HSE06 gives Ni2B [P6222] a bulk modulus calculated with the HSE06 hybrid functional of 274 GPa, a HSE06 shear modulus G of 98 GPa and a modulus of elasticity (HSE06) of 262 GPa. In the lab, Ni2B (I4/mcm) shows a bulk modulus of 236.8 GPa (powder, high-pressure X-ray diffraction). HSE06 predicts that BeHgSi2P4 [I-4] has a bulk modulus calculated with the HSE06 hybrid functional of 94 GPa, a HSE06 shear modulus G of 59 GPa and a modulus of elasticity (HSE06) of 147 GPa. HSE06+D3 predicts that Ag3CuTeS [P2_1, No. 4] has a bulk modulus calculated with the HSE06 hybrid functional of 64 GPa, a HSE06 shear modulus G of 18 GPa, a modulus of elasticity (HSE06) of 50 GPa, an average sound speed v_avg of 1.7 km s⁻¹ and a minimum single-crystal shear modulus G_min of 13.0 GPa. HSE06 predicts that Hf3CoIrCuInSb2 [P3m1, No. 156] has a bulk modulus calculated with the HSE06 hybrid functional of 142 GPa, a HSE06 shear modulus G of 80 GPa and a modulus of elasticity (HSE06) of 202 GPa. HSE06 gives SrCuScTe3 [Cmcm] a bulk modulus calculated with the HSE06 hybrid functional of 42 GPa, a HSE06 shear modulus G of 18 GPa and a modulus of elasticity (HSE06) of 48 GPa.